cubic antiperovskite Ca3AuN, compare: mixture
functional: LDA
volume in the local-density approximation: 20.76 Å³ per atom
E_f (LDA): -0.908 eV atom⁻¹
expt.: volume = 22.42 Å³/atom (diffraction)